| Compound | Symmetry | Case | Method | Remark | Result | measured |
|---|---|---|---|---|---|---|
| B1 Be2 F2 Na1 O3 | R32 | - | DFT-r2SCAN | - | theoretical band-gap energy 6.79 eV | - |
| C7 Nb10 | C2/m | - | DFT-r2SCAN | - | atomic volume 13.0 Å³ per atom | - |
| NaCaScF6 | P3 | - | DFT-r2SCAN | - | net magnetic moment μ 0.00 Bohr magnetons per atom | - |
| Sr1 Tl3 | Pm-3m | - | DFT-r2SCAN | - | ΔH_f -0.31 eV per atom | - |
| hexagonal ErInO3 | - | - | DFT-r2SCAN | 4f moments left out | net magnetic moment μ 0.00 Bohr magnetons per atom | - |
| Nb1 Ni2 P16 Sc1 | P312 | - | DFT-r2SCAN | - | theoretical band-gap energy 0.00 eV | - |
| PdTa2S6 | C2/m | - | rev-vdW-DF2 | - | atomic volume 18.5 Å³ per atom | volume = 19.25 Å³/atom (diffraction) |
| B4 Co11 Dy3 | P6/mmm | - | DFT-PBE | - | atomic volume 11.8 Å³ per atom | volume = 11.96 Å³/atom (diffraction) |
| Cu2 Rb1 Ta1 Te4 | Ama2 | - | r2SCAN+rVV10 | - | density ρ 6.08 g/cm3; E_coh 3.96 eV per atom | - |
| In1 P1 | - | - | BLYP | - | atomic volume 28.5 Å³ per atom | volume = 25.03 Å³/atom (diffraction) |
| Cs2 Hg1 K2 S2 | P3m1 | - | r2SCAN+rVV10 | - | density ρ 3.57 g/cm3; decomposition energy ΔE_d (compound minus competing phases) 125 meV/atom; E_coh 2.47 eV per atom | - |
| Ag3Au | Fm-3m | - | SCAN | - | atomic volume 17.1 Å³ per atom | - |
| AlB2-type MgB2 | P6/mmm | ε_biax = -2.4% in the (11-20) plane | DFT-r2SCAN | - | room-temperature resistivity 5.3 μΩ cm | unstrained MgB2 (P6/mmm): resistivity = 9.6 μΩ cm (polycrystal, 300 K) |
| Cs1 F3 Sn1 | Pm-3m | - | WC | - | theoretical lowest direct bandgap 1.397 eV | - |
| Be1 C1 N2 | Fdd2 | - | DFT-r2SCAN | - | ΔH_f -0.48 eV per atom | - |
| Ga1 Ge1 Y1 | I41md | - | DFT-r2SCAN | - | density ρ 6.22 g/cm3; decomposition energy ΔE_d (compound minus competing phases) 31 meV/atom; E_coh 4.32 eV per atom; total DOS at the Fermi energy 0.25 per eV per atom | - |
| Al3 Ta1 | Imm2 | - | DFT-PBE | - | atomic volume 16.4 Å³ per atom | Al3 Ta1 (I4/mmm): volume = 15.75 Å³/atom (293 K, diffraction) |
| O4 Ta1 Y1 | F222 | - | SevenNet-l3i5 (machine-learned potential) | - | atomic volume 15.1 Å³ per atom | O4 Ta1 Y1 (P2/c): volume = 12.21 Å³/atom (diffraction) |
| AuCuAl2 | P3m1 | - | DFT-PBEsol | doubtful | DOS near E_F (about ±0.2 eV) 0.272 states/eV per atom | - |
| defect chalcopyrite HgGa2S4 | - | - | DFT-r2SCAN | - | direction-averaged hole mass m_h (harmonic mean) 0.433 m_0 | - |
| 1T-NbTe2 | - | - | r2SCAN+D4 | - | density ρ 7.01 g/cm3; decomposition energy ΔE_d (compound minus competing phases) 33 meV/atom; total DOS at the Fermi energy 0.66 per eV per atom | NbTe2 (C2/m): density = 7.62 g/cm³ |
| Fe2 Ge1 K4 O8 Zn1 | P1 | - | DFT-r2SCAN | - | net magnetic moment μ 0.00 Bohr magnetons per atom | - |
| Br1 Cl1 Cs1 F1 | Cm | - | DFT-r2SCAN | - | net magnetic moment μ 0.00 Bohr magnetons per atom | - |
| Ge2 Si1 Ta1 | R-3m | - | PET-MAD-S 1.6 (machine-learned potential) | doubtful: it relaxed to a cell whose proportions differ from the given one's by over 8%; without LO-TO splitting | highest-frequency Γ mode without LO–TO splitting 298 cm⁻¹ | - |